First-principles data

formula  symmetry  system  experimental value  method  remark  result
SrSeO3  P2_1/m, No. 11  Sr interstitial  -  HSE06  further charges may be stable  (+2/0) CTL above the VBM 3.17 eV; (+2/0) CTL below the CBM 1.98 eV
ordered Hf0.5Zr2Ti0.5Si2  P4/m, No. 83  (111) slab  -  r2SCAN  -  workfunction 4.10 eV
zinc-blende ZnS  F-43m, No. 216  Zn vacancy paired with a Na substitutional on Zn  -  HSE06  the host may rearrange around Na_Zn–v_Zn(0); Na_Zn–v_Zn can rearrange into a lower defect  association energy for neutral defects (energy cost of separating the pair) 1.36 eV
Cu2ZnSnSe4  I-42m, No. 121  Cu vacancy, in the growth limit that most favours this defect  -  r2SCAN with HSE06 band edges  -  defect formation energy ΔHD,q (q = 0, EF = EV) 0.68 eV; defect formation energy ΔHD,q (q = -1, EF = EV) 0.73 eV
ZrFeCoP2  I-4m2  -  -  r2SCAN  -  real part of the dielectric function at 633 nm 1.1; ε″(633 nm) 15
In3BN3P  P3m1, No. 156  -1% (11-20) biaxial strain  -  r2SCAN  -  frequency of the lowest Γ-point optical mode (negative values denote imaginary frequencies) 57.50 cm^-1
Cmcm Sr2Ta2O7(010) on Pnma CaZrO3(001)  -  -  -  r2SCAN+rVV10  -  work of separation W_sep 1.14 J/m2; d_min (film–substrate) 2.35 Å; dipole-induced potential shift at the interface -0.0380 eV
LaMg2Sb2  P-3m1, No. 164  -  -  r2SCAN  -  superconducting gap Δ 0.051 meV; London penetration length 74 nm; SC coherence length (ξ) 1500 nm; electronic specific heat coefficient γ including electron-phonon enhancement 6.7 mJ/(K² mol of formula units); total DOS at the Fermi level (both spins) 0.40 per eV per atom; unscreened plasma energy ħω_pl 3.2 eV
NbSiO4  I41/amd  interstitial N  -  r2SCAN  -  volume occupied by a single inserted N atom -8.4 Å^3; ΔM_tot of the cell on adding one N atom 0.27 μ_B
K2NaTlF6  Fm-3m  holes  -  r2SCAN + spin-orbit coupling  The holes are so heavy that they may hop rather than move in bands, which the calculation assumes  Seebeck coefficient at 600 K and a carrier concentration of 1e+18 cm⁻³ 925 μV K⁻¹; Seebeck coefficient at 600 K and a carrier concentration of 1e+19 cm⁻³ 727 μV K⁻¹; Seebeck coefficient at 600 K and a carrier concentration of 1e+20 cm⁻³ 528 μV K⁻¹; Seebeck coefficient at 600 K and a carrier concentration of 1e+21 cm⁻³ 329 μV K⁻¹
LiAl(SO3)2·10H2O  P1, No. 1  -  -  r2SCAN+rVV10  -  average volume per atom 7.7 Å³/atom
Zr2Ir6B  Fm-3m, No. 225  (111) slab, 9.3 Å thick film  -  HSEsol  -  DOS within ~0.2 eV of EF 0.253 states/eV per atom
Co5FeS8  F-43m, No. 216  absolute temperature 600 K  -  r2SCAN  -  phonon thermal conductivity 9.8 W m-1 K-1; isotopically pure lattice thermal conductivity 9.8 W m-1 K-1; phonon thermal conductivity κph in grains of size 100 nm 6.0 W m-1 K-1; lattice component of thermal diffusivity 3.7 mm²/s; CV 2.62 MJ/(m³ K); heat-capacity-weighted anharmonic linewidth-to-frequency ratio in percent 1.2
ordered Al0.5Ga0.5SbN2  I-4, No. 82  -  -  r2SCAN  -  reflectivity at 589 nm 33.53 %; refractive index at a wavelength of 589 nm 1.881; extinction coefficient κ (λ = 589 nm) 1.737; refractive index at a wavelength of 193 nm 1.599; extinction coefficient κ (λ = 193 nm) 1.937
Sr3Ce2ZrP6  C2/m  -  -  r2SCAN + spin-orbit coupling  -  spin splitting of the valence band 0.00 meV; spin-splitting parameter α of the valence band 0.00 eV Å; SOC-induced conduction-band spin splitting 0.00 meV; conduction-band spin-splitting constant α 0.00 eV Å
Sc4AuInC2  P-6m2, No. 187  -  -  r2SCAN  -  zz component of the In electric-field-gradient tensor in its principal axis system -33.5 ×10²¹ V/m²; In-site field-gradient asymmetry parameter 0.00; size of the In NMR quadrupolar coupling CQ 625 MHz; In NQR frequency ν_NQR (highest line) 104 MHz; zz component of the C electric-field-gradient tensor in its principal axis system 0.61 ×10²¹ V/m²; C-site field-gradient asymmetry parameter 0.00
Mn3GaN  Pm-3m  -  -  PBEsol+DMFT at 600 K with a fixed double counting, paramagnetic  -  band gap of the paramagnetic state from DMFT 0.0 eV; maximum instantaneous local moment along a single axis (DMFT) 3.28 μ_B; long-lived local magnetic moment (DMFT) 2.95 μ_B
BeCdZn2Se4  Cm, No. 8  -  -  PET-MAD-S 1.6 (machine-learned potential)  -  frequency of the lowest Γ-point optical mode (negative values denote imaginary frequencies) 47.84 cm^-1
hexagonal Tm(10-10)/trigonal SiO2(10-10) interface  -  -  -  r2SCAN+rVV10  -  d_min (film–substrate) 2.17 Å
Janus SnSeS  P3m1  -  -  r2SCAN + spin-orbit coupling  The undoped crystal's own electrons and holes change the coefficient by 10 μV/K or more up to 10¹⁸ per cm³ at 900 K, and the second set's often at heavier doping and lower temperature too. Those values hang on the gap, and on giving electrons and holes the same relaxation time. r2SCAN usually makes a gap too narrow. HSE06 gives these bands a gap of 1.48 eV  σ/τ (undoped, 600 K) 0.00034 ×10¹⁸ per Ω m s; σ/τ (undoped, 900 K) 0.024 ×10¹⁸ per Ω m s
RbNp2Cl7  Cmmm, No. 65  -  -  r2SCAN+rVV10  -  mh* along b 2.9 m_e; effective mass of holes in the a direction 9.1 m_e
VMnRuAl  P4mm  -  -  r2SCAN  -  small-sphere absorption in water over the 400–700 nm range 9.5 μm²/μm³; small-sphere absorption in water over the 700–1350 nm range 3.5 μm²/μm³
CdInAlO4  Cmcm, No. 63  gap: HSE06, wavelength: 589, thickness: 500  -  r2SCAN with independent particles and HSE06's gap  -  variation of the optical absorption onset with polarisation 0.80 eV; optical absorption coefficient α at 589 nm 0.00 per μm; theoretical maximum solar cell efficiency for a film 500 nm thick 1.5 %; independent-particle electronic dielectric constant 3.58; Abbe's number 27.8
Cs2NaAsO4  P2_1/m, No. 11  -  -  r2SCAN  -  ΔEf -1.88 eV atom⁻¹
La2O2(O2)  C2/m, No. 12  -  -  r2SCAN  -  mean net atomic charge of La from Bader analysis 2.13 e; mean net atomic charge of O from Bader analysis -1.07 e
RbLiMoO4  P6_3, No. 173  -  -  r2SCAN  -  magnetic moment 0.00 μ_B/atom
Al2Ni3In  R-3m, No. 166  -  -  r2SCAN  -  DOS within ~0.2 eV of EF 0.420 states/eV per atom; direction-averaged Drude plasma frequency 4.330 eV; in-plane Drude plasma frequency 3.091 eV; ħω_p,c 6.093 eV; orientation-averaged ρλ product 15.67 10⁻¹⁶ Ω m²; basal-plane resistivity scaling figure of merit (ρ0λ) 29.37 10⁻¹⁶ Ω m²
GdAlO3 perovskite  Pnma  (112) surface  -  r2SCAN  -  VBM depth below vacuum 6.63 eV
ordered In0.5Al0.5P0.5As0.5  Pmm2, No. 25  pressure: 1.5 GPa  -  GLLB-SC  -  directionally averaged hole effective mass (harmonic mean) 0.253 m_e
LiGdSeS  R3m, No. 160  -  -  r2SCAN  -  ΔEf -1.99 eV atom⁻¹
KCaBiF6  P-6, No. 174  -  -  r2SCAN  -  zz component of the K electric-field-gradient tensor in its principal axis system 3.30 ×10²¹ V/m²; K-site field-gradient asymmetry parameter 0.00; size of the K NMR quadrupolar coupling CQ 4.80 MHz; K NQR frequency ν_NQR (highest line) 2.40 MHz; zz component of the Ca electric-field-gradient tensor in its principal axis system -3.23 ×10²¹ V/m²; Ca-site field-gradient asymmetry parameter 0.00
BiInO3  Pna2_1, No. 33  -  volume = 13.99 Å³/atom (diffraction)  r2SCAN+rVV10  -  average volume per atom 13.9 Å³/atom